Values from experiment

## Na4ThW4O16 (I41/a, 100 atoms per cell, 100 K, diffraction)
Measured results
cell volume V: 1548 Å³

## InN (wurtzite, P63mc, 4 atoms per cell)
Measured results
cell volume V: 62.29 Å³

## In2O3 (Ia-3, 80 atoms per cell, bulk)
Measured results
cell volume V: 1036 Å³

## YbBi2IO4 (P4/mmm, 8 atoms per cell, diffraction)
Measured results
cell volume V: 143.4 Å³

## Rb2CrH2Cl5O (Pnma, 44 atoms per cell, 168 K, diffraction)
Measured results
cell volume V: 953.1 Å³

## BaTm2ZnO5 (Pnma, 36 atoms per cell, diffraction)
Measured results
cell volume V: 488.4 Å³

## Ba5Sb4 (Cmce, Z = 4, database entry's cell)
Measured results
cell volume V: 1450 Å³

## Ti2BRh6 (Fm-3m, Z = 4, single crystal, single-crystal structure refinement)
Measured results
cell volume V: 478 Å³